Computed values

tetragonal Cu2CoTi [P4mm] by r²SCAN => c-axis resistivity–mean free path product 52.03 10⁻¹⁶ Ω m²
orthorhombic AcYO2Te [Cmcm] by HSE => calculated E_g 2.66 eV
3C-carborundum [F-43m], under an applied pressure of 2 GPa by rev-vdW-DF2 => cell volume per atom 10.4 Å3/atom [experiment: SiC (F-43m) at ambient pressure: volume 10.35 Å³/atom (diffraction)]
SrPb3Ti4O12 [I4mm] by HSE => mass per unit volume 6.73 g/cm3
tetragonal Pt4Rh4B [I4/mmm] by r²SCAN => total magnetic moment per atom 0.57 μB/atom
Mg4NiAg3Sb4 [P-43m] by GGA-PBEsol => D(E) averaged from about 0.4 eV below to about 0.4 eV above E_F 0.239 states/eV per atom, highest phonon frequency at q = 0 for the cell used in the calculation 220.8 cm^-1
trigonal Au3CsSe2 [P-3m1] by PBE0 => calculated lowest direct band-gap energy E_dir 3.393 eV
elpasolite LuNaCs2Cl6 by GGA-PBEsol => cell volume per atom 29.6 Å3/atom
orthorhombic lead dihydroxide [Cmc21] by r2SCAN+rVV10 => mass per unit volume 6.83 g/cm3, crystal binding energy relative to isolated atoms 3.81 eV/atom [experiment: Pb(OH)2 (phase not stated): density 5.69 g/cm³]
orthorhombic AlCoY [Cmcm] by GGA-PBE => mass per unit volume 5.56 g/cm3, energy relative to competing phases 69 meV per atom, crystal binding energy relative to isolated atoms 4.60 eV/atom, DOS at the Fermi level 0.95 per eV per atom
Sc8Ni2Ru3Rh3 [Pm-3m] by r²SCAN => formation enthalpy -0.77 eV/atom
tetragonal HfZr2CN2 [I4/mmm], same cell size and shape as Ti2HfCN2 by GGA-PBE => D(E) averaged from about 0.2 eV below to about 0.2 eV above E_F 0.235 states/eV per atom
monoclinic lanthanum metaborate [P21] by GGA-PBE => formation enthalpy -2.73 eV/atom
orthorhombic SnFe2CrGe2 [Amm2], double counting: fixed, kelvin: 600 by PBEsol+DMFT at 600 K with a fixed double counting, paramagnetic => energy gap from paramagnetic DMFT 0.0 eV, long-time local moment from DMFT 1.5 μB, instantaneous local moment from dynamical mean-field theory 2.48 μB
rhombohedral ZrHfN [R3m] by GGA-PBE => cell volume per atom 16.0 Å3/atom
cubic carbon [Fd-3m], -2% equibiaxial strain in (001) by GW (G0W0@PBEsol) => calculated E_g 5.14 eV [experiment: unstrained C (diamond, Fd-3m): band gap 5.5 eV (300 K)]
Ni4BeAl [P4/mmm] by r²SCAN => maximum local magnetic moment 0.37 μB, magnetisation μ_0M 0.00 T, Fermi-level spin polarization magnitude 0.0 %, FM stabilisation energy against the most favourable competing order -2 meV per magnetic atom
orthorhombic Li5GeN3 [C2221] by r²SCAN => mass per unit volume 3.03 g/cm3, crystal binding energy relative to isolated atoms 3.50 eV/atom [experiment: Li5GeN3 (cubic, Ia-3): density 2.98 g/cm³ (X-ray)]
AgAlSn2P4 [I-4] by r2SCAN+rVV10 => mass per unit volume 4.44 g/cm3, energy relative to competing phases 38 meV per atom, crystal binding energy relative to isolated atoms 3.70 eV/atom
C40 chromium disilicide by PW91 => calculated E_g 0.37 eV [experiment: band gap 0.3 eV (300 K)]
tetragonal Cu6LaP2 [P4/mmm] by r²SCAN => formation enthalpy -0.44 eV/atom
tetragonal SnIn2Na [P4/mmm] by GGA-PBEsol => logarithmically averaged phonon energy ħω_log 7.3 meV, clean-limit London penetration depth 33 nm, ξ_0 (clean limit) 435 nm, superconducting gap variation over the Fermi surface 30 %, twice the first moment of the Eliashberg function α²F(ω) 54 meV²
orthorhombic PdBaS2 [Cmcm] by r2SCAN+rVV10 => G 22 GPa, Young's modulus of elasticity 58 GPa
rhombohedral Ag2Ca2I [R-3m] by r2SCAN+rVV10 => fraction of incident solar radiation absorbed by a flat surface 50 %, plasmonic quality factor −ε_1/ε_2 at 1550 nm 0.28, 1550 nm reflectivity 56 %, ΔR between polarizations at 1550 nm 34 points
Na3N [P4/nmm] by r2SCAN+rVV10 => mass per unit volume 1.23 g/cm3, energy relative to competing phases 32 meV per atom, crystal binding energy relative to isolated atoms 2.09 eV/atom, DOS at the Fermi level 0.49 per eV per atom
Li2CeBr2Cl4 [C2/m] by r2SCAN+rVV10 => mass per unit volume 3.42 g/cm3, energy relative to competing phases 46 meV per atom, crystal binding energy relative to isolated atoms 3.80 eV/atom
Ti2N2FBr, neutral titanium-site vacancy (4-fold site) in a sheet, supercell of 24 atoms by GGA-PBEsol (remark: doubtful) => electron affinity 7.26 eV
AgIn5Te8 [P-42m] by r2SCAN+rVV10 => total magnetic moment per atom 0.00 μB/atom
trigonal Zn2Au2Ca3P4 [P-3m1] by r2SCAN+rVV10 => mass per unit volume 5.82 g/cm3, energy relative to competing phases 22 meV per atom, crystal binding energy relative to isolated atoms 3.80 eV/atom, DOS at the Fermi level 0.07 per eV per atom
Cs2TlBi [Fm-3m] by r2SCAN+rVV10 => lowest optical phonon frequency -30 cm^-1, maximum zone-center phonon frequency with LO-TO splitting 76 cm^-1
triclinic V2Na5N2F10 [P-1] by r2SCAN+U => mass per unit volume 2.55 g/cm3, energy relative to competing phases 110 meV per atom
L12 Ni3Ge [Pm-3m], uniaxial strain ∥ [111]: +2.4% by GGA-PBEsol => average v_F 1.626 10⁵ m/s, ħω_p (directional average) 1.735 eV, basal-plane Drude plasma energy ħω_p 1.745 eV, Drude ħω_p (c-axis component) 1.714 eV, product of resistivity and electron mean free path, averaged over directions 26.03 10⁻¹⁶ Ω m², product of resistivity and electron mean free path in the ab plane 25.37 10⁻¹⁶ Ω m²